First-principles data

Sr4BiSbO (I4mm) by r²SCAN+rVV10 and r²SCAN -> position of the strongest Raman peak 136 1/cm, percent area of the most intense Raman band 20, Raman efficiency (strongest line) 220 ×10⁻⁹ per cm per sr, Raman efficiency (total) 1100 ×10⁻⁹ per cm per sr, isotropic average of the electronic dielectric tensor 7.61
cubic MgAuY2 (Fm-3m, #225) by DFT-HSE06 -> computed band gap 0.0 eV
tetragonal AlW2Si3 (P4mm, #99) by DFT-r2SCAN -> optical absorption per unit volume of a small spherical particle in water between 400 and 700 nm 5.8 μm²/μm³, optical absorption per unit volume of a small spherical particle in water between 700 and 1350 nm 6.0 μm²/μm³
TeO2 (P21/c) by DFT-HSE06 -> computed band gap 4.0 eV [measured: TeO2 (α, P41212): optical gap 3.75 eV]
rhombohedral KIO3 (R3c, #161) by DFT-r2SCAN -> no 1.859, n (E ∥ c) 1.721 [measured: KIO3 (P1): refractive index 1.8358 (single crystal, at 589.3 nm, greatest principal value); KIO3 (triclinic, P1): refractive index 1.7 (single crystal, at 500 nm, least principal value)]
monoclinic BiZnSr2P (P21/m, #11) by r²SCAN shifted to the HSE06 gap + spin-orbit coupling -> long-wavelength refractive index 3.28, electronic contribution to the dielectric constant 10.8, refractive index at 589 nm 3.54, Δn (long-wavelength limit) 0.832, birefringence value (Δn) at λ = 589 nm 0.553, photon energy at which the direct absorption coefficient reaches 1 μm⁻¹ 0.95 eV
cubic AlLa3C (111) surface (Pm-3m, #221), terminated by half a plane of C over La3Al by DFT-r2SCAN -> surface energy per unit area 0.8 J m⁻²
triclinic C13H20ClGaN2O2 (P-1, #2) by r²SCAN+rVV10 -> mean Bader effective charge QB of N -1.33 e, mean Bader effective charge QB of H 0.04 e, mean Bader effective charge QB of Ga 1.87 e, mean Bader effective charge QB of C 0.24 e, mean Bader effective charge QB of O -1.25 e, mean Bader effective charge QB of Cl -0.67 e
monoclinic (NH4)2PO3F·H2O (P21/c, #14) by r²SCAN + spin-orbit coupling -> valence-band spin splitting 0.00 meV, α (VB spin splitting) 0.00 eV Å, conduction-band spin splitting 0.00 meV, spin-splitting parameter α of the conduction band 0.00 eV Å
tetragonal Cu4Rh (I4/mmm, #139) by PET-MAD-S 1.6 (machine-learned potential) (remark: without LO-TO splitting) -> highest Γ-point phonon frequency 239 1/cm
cubic VNaCs2Cl6 (Fm-3m, #225) by DFT-HSE06 -> largest sphere-integrated V moment magnitude 1.76 Bohr magnetons
CuAgAu2 (P4/mmm) by DFT-r2SCAN -> EFG tensor eigenvalue Vzz for Cu -0.86 ×10²¹ V/m², Cu-site field-gradient asymmetry parameter 0.00, magnitude of e²qQ/h at the Cu site 4.57 MHz, highest Cu NQR frequency 2.29 MHz, EFG tensor eigenvalue Vzz for Ag -2.95 ×10²¹ V/m², Ag-site field-gradient asymmetry parameter 0.00
tetragonal LaEu4Ba (P4/mmm, #123) by SevenNet-l3i5 (machine-learned potential) -> elastic stiffness constant C44 8.00 GPa, Poisson's ratio from the Hill-averaged bulk and shear moduli 0.324, longitudinal sound velocity vl (polycrystalline) 1.909 km s⁻¹, aggregate shear-wave velocity VS 0.975 km s⁻¹, elastic-constant Debye temperature TD 91.25 K
rhombohedral MgLi3Na3Br8 (R-3m, #166) by r²SCAN+rVV10 -> me* 0.34 m_e
cubic ZrO2(111)/Y2Si2O7(010) interface by r²SCAN+rVV10 with HSE06 band edges -> valence band offset ΔEv (positive if lower in Y2Si2O7) -0.724 eV, conduction band offset ΔEc (positive if lower in Y2Si2O7) -2.35 eV
hexagonal GaRa3N3 (P63/m, #176) by r²SCAN+rVV10 -> onset of interband transitions 0.53 eV, solar absorptance αs (opaque) 74 %, luminous transmittance T_lum for a 10 nm thin film 63 %, width of the hyperbolic frequency range 0.00 eV, mean interband ε″ (800–2500 nm) 2.9
tetragonal CoMnCaGe2 (I-4m2, #119) by DFT-PBEsol -> room-temperature resistivity 27 uOhm cm
orthorhombic PbCsBr3 (Cmcm, #63), uniaxial strain ∥ [100]: -1% by revPBE0 -> computed band gap 4.5 eV
hexagonal Al3PtMg3Ge2 (P-62m, #189) by DFT-PBEsol -> room-temperature resistivity 12 uOhm cm
monoclinic Ga2Mn3O8 (C2/m, #12), calculated at 300 K by r²SCAN+U -> a-axis lattice thermal conductivity of a single 100 nm grain 5.5 W/mK, intragrain lattice thermal conductivity along b for a grain size of 100 nm 10 W/mK, intragranular κ_lat along the c axis (grain size 100 nm) 5.2 W/mK
orthorhombic KRbF3 (Imma, #74) by DFT-r2SCAN -> mean Bader effective charge QB of Rb 0.91 e, mean Bader effective charge QB of K 0.89 e, mean Bader effective charge QB of F -0.60 e
orthorhombic AlAgTeS (I212121, #24) by r²SCAN+rVV10 -> density 4.85 g/cm^3
hexagonal Nb3CrSe6 (P6322, #182) by DFT-r2SCAN -> shear elastic modulus 56.8 GPa, Young's modulus 135 GPa, negative ratio of transverse to axial strain 0.19, density 6.58 g/cm^3, inverse volume compressibility 69.8 GPa, universal anisotropy factor AU 0.16
orthorhombic Zn2Mg4Ca (Cmmm, #65) by DFT-r2SCAN -> unscreened plasma energy of the conduction electrons 6.73 eV, lowest bare plasma energy over all polarisations 6.17 eV, lowest bulk plasmon energy 11.13 eV, −ε1/ε2 at 633 nm 1.3, solar absorptance αs (opaque) 19 %, luminous transmittance T_lum for a 10 nm thin film 26 %
HgB2C8N8 (P-3m1), sheet, 2 layers by HSE06+D3 -> cleaving energy 0.3 J m⁻²
monoclinic Ra2OsO6H (Cm, #8), 189Os Mössbauer effect by DFT-r2SCAN -> Os IS (vs. 189Ir source) -2.02 mm/s
tetragonal Ni4ScSi2 (110) surface (P42/mnm, #136), spin-unpolarized by DFT-r2SCAN -> surface energy per unit area 2.2 J m⁻²
monoclinic Nb2InAlO8 (Cm, #8) by BEEF-vdW -> harmonic mean of the directional hole effective masses 2.899 m_e
Ho3NiGe2 (Pnma) by DFT-r2SCAN -> mean Bader effective charge QB of Ho 1.46 e, mean Bader effective charge QB of Ni -0.97 e, mean Bader effective charge QB of Ge -1.71 e
orthorhombic NiTiAs (Pnma, #62) by DFT-r2SCAN -> shear elastic modulus 72.1 GPa, Young's modulus 190 GPa, negative ratio of transverse to axial strain 0.32, density 7.38 g/cm^3, inverse volume compressibility 177 GPa, universal anisotropy factor AU 0.19
Ba3Pt7Al2 (R-3m) by DFT-r2SCAN -> elastic stiffness C11 173 GPa, elastic stiffness C12 74.3 GPa, elastic stiffness C13 80.0 GPa, elastic stiffness C33 173 GPa, elastic stiffness C44 38.8 GPa, elastic stiffness C14 7.5 GPa
orthorhombic ZnCo3La3 (Cmcm, #63) by DFT-r2SCAN -> mean Bader effective charge QB of La 1.06 e, mean Bader effective charge QB of Co -0.87 e, mean Bader effective charge QB of Zn -0.56 e